DFT results

With hybrid DFT (HSE06), we obtain for Sr2BiH (P4/nmm) a calculated least direct gap of 1.71 eV.

Calculations on CuTlGe2P4 (I-4) with DFT (r2SCAN) yield a calculated least direct gap of 0.66 eV and a calculated band gap with spin-orbit coupling of 0.53 eV.

Calculations on cubic double perovskite Sr2CdWO6 (Fm-3m) with hybrid DFT (HSE06) yield a calculated least direct gap of 4.65 eV.

With hybrid DFT (HSE06), we obtain for NaLaCdF6 (P3) a calculated least direct gap of 7.30 eV, a density of 5.38 g/cm³ and an energy above competing phases of 19 meV/atom.

Calculations on rock-salt CsF (Fm-3m) with hybrid DFT (HSE06) yield a calculated least direct gap of 7.54 eV.

With HSEsol, we obtain for Li2MgSnSe4 (I-4) a calculated least direct gap of 2.80 eV, a density of 3.90 g/cm³ and an energy above competing phases of -7 meV/atom. Measurements on Li2MgSnSe4 (orthorhombic diamond-like, Pmn21) find a band gap of 2.62 eV (powder, 300 K, UV-vis-NIR diffuse reflectance). Measurements on Li2MgSnSe4 (orthorhombic) find a density of 3.867 g/cm³ (calculated from X-ray cell).

Calculations on CmBO3 (P-1) with hybrid DFT (HSE06) yield a calculated least direct gap of 5.70 eV.

With hybrid DFT (HSE06), we obtain for 3R-MoS2 (R3m) a calculated least direct gap of 2.14 eV.

Calculations on LiCu3O2 (Ibam) with hybrid DFT (HSE06) yield a calculated least direct gap of 2.01 eV, a density of 5.66 g/cm³ and an energy above competing phases of 9 meV/atom.

Calculations on Rb3AgO (Pm-3m) with hybrid DFT (HSE06) yield a calculated least direct gap of 1.08 eV, a density of 3.55 g/cm³ and an energy above competing phases of 66 meV/atom.

Calculations on PbTa2O6 (P4/m) with hybrid DFT (HSE06) yield a calculated least direct gap of 4.44 eV, a calculated band gap with spin-orbit coupling of 4.10 eV, a density of 8.79 g/cm³ and an energy above competing phases of 21 meV/atom.

Calculations on PbSe (Cmcm) with DFT (PBE) yield a calculated least direct gap of 0.88 eV. As measured, PbSe (rocksalt, Fm-3m) has a smallest direct gap of 0.29 eV (300 K).

With hybrid DFT (HSE06), we obtain for K2TlSbTe4 (I-42m) a calculated least direct gap of 1.29 eV.

With hybrid DFT (HSE06), we obtain for SrTi(BO3)2 (P-31c) a calculated least direct gap of 4.88 eV.

Calculations on RaCuO2 (Cmcm) with DFT (r2SCAN) yield a calculated least direct gap of 1.20 eV.

Calculations on CuTaF8 (C2/m) with DFT (r2SCAN) yield a calculated least direct gap of 0.58 eV.

Calculations on ZrSnN2 (R3m) with hybrid DFT (HSE06) yield a calculated least direct gap of 2.50 eV.

Calculations on YBi2O4Cl (P4/mmm) with hybrid DFT (HSE06) yield a calculated least direct gap of 2.77 eV.

With DFT (r2SCAN), we obtain for Mn3HF5 (Pmn21) a calculated least direct gap of 3.13 eV.

With hybrid DFT (HSE06), we obtain for PbCl2-type BaBrCl (Pnma) a calculated least direct gap of 6.03 eV.

With hybrid DFT (HSE06), we obtain for LiSr2ReN4 (P21/m) a calculated least direct gap of 2.86 eV.

Calculations on In2SiBr6 (Fm-3m) with hybrid DFT (HSE06) yield a calculated least direct gap of 2.19 eV.

With hybrid DFT (HSE06), we obtain for Cs2Hg3Te2O10 (C2/m) a calculated least direct gap of 2.18 eV.

With hybrid DFT (HSE06), we obtain for ordered Ge0.5Si0.5S2 (P-42c) a calculated least direct gap of 2.18 eV.